Calculated properties

orthorhombic Ba3P3O10Cl (space group Pca2_1, no. 29); B3LYP; unit-cell parameter a 14.515 Å; unit-cell edge length b 5.699 Å; lattice parameter c 14.371 Å [experimental value: a = 14.277, b = 5.597, c = 14.159 Å (293 K, diffraction, on the paper's own axes)]
rhombohedral Al2Y4La (space group R-3m, no. 166); DFT (r2SCAN); volume-normalised absorption cross-section of a small spherical particle in water over 400–700 nm 15 μm²/μm³; volume-normalised absorption cross-section of a small spherical particle in water over 700–1350 nm 4.9 μm²/μm³
tetragonal Pd2Ca5Sb (space group I4/mcm, no. 140); DFT (r2SCAN); Ca 3d PDOS at E_F (states/eV/Ca atom) 0.34; Pd 4d PDOS at E_F (states/eV/Pd atom) 0.091; Sb 5s PDOS at E_F (states/eV/Sb atom) 0.012; Sb 5p PDOS at E_F (states/eV/Sb atom) 0.32
hexagonal Ni2Nd2GeSi (space group P-6m2, no. 187); MGGAC; net magnetization 0.90 μB per atom
cubic CrTi3N (space group Pm-3m, no. 221); DFT (r2SCAN); elastic shear modulus 78 GPa; tensile modulus 202 GPa
monoclinic Bi2In5Te (space group Cm, no. 8), (001) slab, terminated by a half layer of In over Te; r2SCAN+rVV10; vacuum work function 4.15 eV
YO glass (atomic ratio Y:O = 40:60), Na_i, arithmetic mean over sites; DFT (r2SCAN) (remark: the same calculation in HSE06 failed its lab check; a learned potential made the glass); trap level E_t − E_v (0/+1) 3.84 eV
cubic GaNiCoTi (space group F-43m, no. 216); DFT (r2SCAN); CIELAB lightness L* 77; colour parameter a* 4; CIELAB yellow-blue coordinate b* 8; CIELAB chroma 9
tetragonal Ga2CuSc3 (space group P4/mmm, no. 123); DFT (r2SCAN); bare plasma frequency ω_pl 3.45 eV; Fermi velocity v_F (rms) 4.08 ×10⁵ m/s; product of electrical resistivity ρ and carrier mean free path λ 17.8 ×10⁻¹⁶ Ω m²; smallest intraband plasma frequency 3.16 eV; Drude plasma energy (maximum over directions) 3.59 eV; resistivity × MFP along the best axis 16.8 ×10⁻¹⁶ Ω m²
tetragonal PdFeHf2Sb2 (space group I-42d, no. 122); DFT (r2SCAN); single-crystal elastic constant C11 237 GPa; single-crystal elastic constant C12 101 GPa; single-crystal elastic constant C13 94.6 GPa; single-crystal elastic constant C33 249 GPa; single-crystal elastic constant C44 72.8 GPa; single-crystal elastic constant C66 69.7 GPa
cubic InAuNi4 (space group F-43m, no. 216), V_In (q = 0), periodic cell with 24 atoms; AM05 (remark: not the ground state; doubtful); electronic density of states near the Fermi level (within about 0.4 eV) 1.239 states/eV per atom
tetragonal NpOCl3 (space group P4_2/mnm, no. 136); r2SCAN+rVV10; Cl 3p electron count per atom (filled states) 5.2; occupied Cl 3p band centre relative to the VBM -1.88 eV